First-principles data

According to DFT (PBEsol), InScO3 in Imma, #74 (remark: without LO-TO splitting) has a top optical phonon of 671 cm-1.

According to r2SCAN meta-GGA, Zr3Ta2C5 in R-3m, #166 (remark: without LO-TO splitting) has a top optical phonon of 671 cm-1.

At the r2SCAN+rVV10 level, Tl2SiS3 in P-1, #2 (remark: without LO-TO splitting) shows a top optical phonon of 565 cm-1.

At the GFN1-xTB (tight binding) level, B3N2As in R32, #155 (remark: doubtful: it relaxed to a cell whose proportions differ from the given one's by over 8%; without LO-TO splitting) shows a top optical phonon of 1164 cm-1.

At the r2SCAN+D4 level, CaMgSi2N4 in I-4, #82 (remark: without LO-TO splitting) shows a top optical phonon of 911 cm-1.

According to HSE06 hybrid DFT, CaIn3 in Pm-3m, #221 (remark: without LO-TO splitting) has a top optical phonon of 181 cm-1.

At the PET-OMAD-S+D3(BJ) (machine-learned potential) level, C3H9ISn in P21/m, #11 (pressure: 4.5 GPa) (remark: doubtful: the cells may differ in a second way, such as a distortion that only some of them made, so their differences needn't come from the stated change; without LO-TO splitting) shows a top optical phonon of 3131 cm-1.

According to SevenNet-l3i5 (machine-learned potential), Nb2CrMn in Fm-3m (remark: without LO-TO splitting) has a top optical phonon of 222 cm-1.

At the HSE06+D3(BJ) level, HfZrTiSe6 in P312 (remark: without LO-TO splitting) shows a top optical phonon of 284 cm-1.

At the MACE-MPA-0 (machine-learned potential) level, CrRuFe2P4 in Pm (remark: without LO-TO splitting) shows a top optical phonon of 396 cm-1.

At the DFT (PBEsol) level, antifluorite Li2O (under uniaxial strain of +4.5% in the [111] direction) (remark: without LO-TO splitting) shows a top optical phonon of 527 cm-1. As measured, unstrained Li2O (antifluorite, Fm-3m) has a highest zone-centre phonon of 520 cm⁻¹ (powder, Raman spectroscopy).

According to r2SCAN+rVV10, HgGeS in P3m1, #156 (+2.4% biaxial strain parallel to (0001), zero out-of-plane strain) (remark: without LO-TO splitting) has a top optical phonon of 363 cm-1.

At the DFT (PBEsol) level, Cr3Mo2WB6 in C2 (remark: without LO-TO splitting) shows a top optical phonon of 795 cm-1.

At the PET-OMat-S+D3(BJ) (machine-learned potential) level, Na3WO3F3 in R3, #146 (remark: without LO-TO splitting) shows a top optical phonon of 877 cm-1.

At the DFT-LDA level, GaAlPSb in Pmc21 (on the lattice of GaAlAsSb) (remark: without LO-TO splitting) shows a top optical phonon of 402 cm-1.

According to r2SCAN+rVV10, ZnTe in Cmcm, #63 (remark: has imaginary modes; without LO-TO splitting) has a top optical phonon of 151 cm-1. Experiment gives ZnTe (zinc blende, F-43m) a highest zone-centre phonon of 177 cm⁻¹ (single crystal, 300 K, off-resonance Raman).

According to r2SCAN+rVV10, Hf2Se3S in P-3m1, #164 (remark: without LO-TO splitting) has a top optical phonon of 292 cm-1.

At the EAM (force field) level, TiCo2Al2 in I4/mmm (remark: without LO-TO splitting) shows a top optical phonon of 297 cm-1.

According to HSE12s, Au3GeBi2 in I4/mmm, #139 (remark: without LO-TO splitting) has a top optical phonon of 193 cm-1.

At the DFT (PBEsol) level, Ti3V3C4Si2 in P3m1, #156 (remark: without LO-TO splitting) shows a top optical phonon of 718 cm-1.

According to r2SCANh, pyrochlore Lu2Sn2O7 (remark: without LO-TO splitting) has a top optical phonon of 781 cm-1.

At the r2SCAN meta-GGA level, BaAu2GaGe in I-4m2, #119 (-2.25% (110) biaxial strain) (remark: without LO-TO splitting) shows a top optical phonon of 173 cm-1.

At the PET-OMat-S (machine-learned potential) level, YScPd2 in Fm-3m, #225 (remark: without LO-TO splitting) shows a top optical phonon of 197 cm-1.

At the r2SCAN meta-GGA level, Mg3MoN3 in Cmcm (remark: without LO-TO splitting) shows a top optical phonon of 828 cm-1.